{"formula": "CuAu-ordered In0.5Al0.5As", "xc": "HSEsol", "computed band gap [eV]": 1.5}
{"formula": "TbIr3B2", "sg": "P6/mmm", "xc": "r²SCAN with spin–orbit coupling", "remark": "The undoped crystal's own electrons and holes change the coefficient by 10 μV/K or more up to 10²¹ per cm³ at 300 K, up to 10²¹ at 600 K and up to 10²¹ at 900 K, and the second set's often at heavier doping and lower temperature too. Those values, of which some even have their sign reversed, hang on the overlap, and on giving electrons and holes the same relaxation time. r2SCAN can close a real gap. In the DFT code and without spin-orbit coupling, HSE06 gives these bands no gap", "undoped Seebeck coefficient (a, 300 K) [μV/K]": -1, "undoped Seebeck coefficient (a, 600 K) [μV/K]": -6, "undoped Seebeck coefficient (a, 900 K) [μV/K]": -14, "undoped Seebeck coefficient (c, 300 K) [μV/K]": -16, "undoped Seebeck coefficient (c, 600 K) [μV/K]": -29, "undoped Seebeck coefficient (c, 900 K) [μV/K]": -36}
{"formula": "amorphous Ni79Hf14Si7", "xc": "DFT-r2SCAN", "remark": "a learned potential made the glass", "density [g/cm³]": 10.194, "formation energy [eV/atom]": -0.268}
{"formula": "Sc3SnTe2", "sg": "C2/m", "xc": "r²SCAN+rVV10", "formation energy [eV per atom]": -1.2}
{"formula": "Sc6GeC2S3", "sg": "C2/m", "xc": "DFT-r2SCAN", "colour CIELAB (L*)": 67, "colour CIELAB (a*)": -1, "colour CIELAB (b*)": 1, "colour CIELAB (C*)": 2}
{"formula": "RbBaSbSe4", "sg": "P21/m", "xc": "r²SCAN+rVV10", "field gradient Vzz (Rb) [×10²¹ V/m²]": 1.86, "field gradient's asymmetry (Rb)": 0.85, "quadrupole coupling size (Rb) [MHz]": 6.00, "highest NQR line (Rb) [MHz]": 3.34, "field gradient Vzz (Ba) [×10²¹ V/m²]": -5.42, "field gradient's asymmetry (Ba)": 0.45}
{"formula": "Rb2PtF6", "sg": "P-3m1", "case": "at a temperature of 300 K", "xc": "DFT-r2SCAN", "cubic forces at classical thermal displacements percent of harmonic": 19, "four phonon percent of heat carrying phonons scattering": 25, "tunnelling percent of conductivity": 14}
{"formula": "NiRh2Pt", "sg": "I-4m2", "xc": "DFT-r2SCAN", "net magnetic moment [μB per atom]": 0.4}
{"formula": "CuCoCrO4", "sg": "P4_122", "xc": "r²SCAN+U", "effective density of valence states at 300 K [per cm³]": 1.2e+20, "distance to the next valence band of its spin [eV]": 0.00, "distance to the valence top of the other spin [eV]": 0.40}
{"formula": "Ba3Zr2S7", "sg": "P4_2/mnm", "case": "structure relaxed with r2SCAN+rVV10", "measured": "band gap = 1.28 eV (single crystal, 295 K, photoluminescence peak)", "xc": "HSE06 with spin-orbit coupling", "computed band gap [eV]": 1.6}
{"formula": "MgIrGa", "sg": "I4mm", "xc": "DFT-r2SCAN", "remark": "elastically unstable", "density [g/cm³]": 10.5}
{"formula": "Ni3Ga2S2", "sg": "R-3m", "xc": "DFT-r2SCAN", "nearest neighbours (Ni–S) [Å]": 2.14, "nearest neighbours (Ni–Ga) [Å]": 2.59}